Calculated properties

W2SeS3 (P-6m2) by r2SCAN+rVV10 (remark: without LO-TO splitting) => top zone-centre optical mode 437 cm^-1
HfSr$_{4}$Ge$_{3}$O$_{12}$ (P-1), lattice fixed to that of Ca$_{4}$HfGe$_{3}$O$_{12}$ by r2SCAN (remark: without LO-TO splitting) => top zone-centre optical mode 938 cm^-1
Bi$_{2}$AgS$_{3}$Cl (P2$_{1}$/m) by r2SCAN (remark: without LO-TO splitting) => top zone-centre optical mode 302 cm^-1
MgZn2-type Mg$_{2}$Ba by r2SCAN (remark: without LO-TO splitting) => top zone-centre optical mode 220 cm^-1
TiNi2Al (Fm-3m) by EAM (force field) (remark: without LO-TO splitting) => top zone-centre optical mode 261 cm^-1
Ag4I3Br (I-42m) by r2SCAN+rVV10 (remark: without LO-TO splitting) => top zone-centre optical mode 133 cm^-1
C10H10AuN2Se8 (No. 2) by rVV10 (remark: without LO-TO splitting) => top zone-centre optical mode 3039 cm^-1
In2GeBi2 (C2/m), on the lattice of In2SnBi2 by r2SCAN (remark: without LO-TO splitting) => top zone-centre optical mode 113 cm^-1
ScRhNiIn (F-43m) by r2SCAN (remark: without LO-TO splitting) => top zone-centre optical mode 237 cm^-1
AuYO$_{2}$ (R-3m) by r2SCAN (remark: without LO-TO splitting) => top zone-centre optical mode 658 cm^-1
perovskite HfSrS$_{3}$ by r2SCAN (remark: without LO-TO splitting) => top zone-centre optical mode 421 cm^-1
CBrN (R3m) by LDA (remark: without LO-TO splitting) => top zone-centre optical mode 2218 cm^-1 [experiment: CBrN (Pmmn): highest zone-centre phonon = 2190 cm⁻¹ (polycrystal, 78 K, Raman)]
SeTe$_{2}$ (P1) by HSE06+D3 (remark: without LO-TO splitting) => top zone-centre optical mode 197 cm^-1
magnetite (Fe3O4) (Fd-3m) by BEEF-vdW (remark: without LO-TO splitting) => top zone-centre optical mode 594 cm^-1 [experiment: highest zone-centre phonon = 668 cm⁻¹ (magnetite, single crystal, A1g, highest of the Raman-active modes, polarized Raman)]
PbGeAs$_{2}$ (I-42d) by PBEsol (remark: without LO-TO splitting) => top zone-centre optical mode 265 cm^-1
Al$_{3}$GaSbAs$_{3}$ (R3m), uniaxial [1-100] strain of -3.6%, laterally clamped by r2SCAN (remark: without LO-TO splitting) => top zone-centre optical mode 381 cm^-1
Hf6Ga2Ge (P4/mmm) by MACE-MPA-0 (machine-learned potential) (remark: without LO-TO splitting) => top zone-centre optical mode 349 cm^-1
ZrBa$_{4}$N$_{4}$ (P-1) by r2SCAN (remark: without LO-TO splitting) => top zone-centre optical mode 650 cm^-1
fluorite CaF$_{2}$ by LDA (remark: without LO-TO splitting) => top zone-centre optical mode 339 cm^-1 [experiment: highest zone-centre phonon = 320 cm⁻¹ (fluorite, Raman spectroscopy)]
Ba$_{2}$PO$_{3}$N (Pnma) by r2SCAN (remark: without LO-TO splitting) => top zone-centre optical mode 1098 cm^-1
In$_{2}$Tl$_{3}$Cl$_{2}$Br$_{3}$ (Cm), -1.2% isotropic strain within the (001) plane by PBEsol (remark: without LO-TO splitting) => top zone-centre optical mode 130 cm^-1
Pb$_{7}$Ge$_{4}$Si (P3m1), lattice fixed to that of Sn$_{7}$Ge$_{4}$Si by PET-OMat-S (machine-learned potential) (remark: without LO-TO splitting) => top zone-centre optical mode 262 cm^-1
TiCoIrAl (P4222) by MACE-MPA-0 (machine-learned potential) (remark: without LO-TO splitting) => top zone-centre optical mode 351 cm^-1
Zr$_{3}$As$_{4}$ (I-43d) by r2SCAN (remark: without LO-TO splitting) => top zone-centre optical mode 221 cm^-1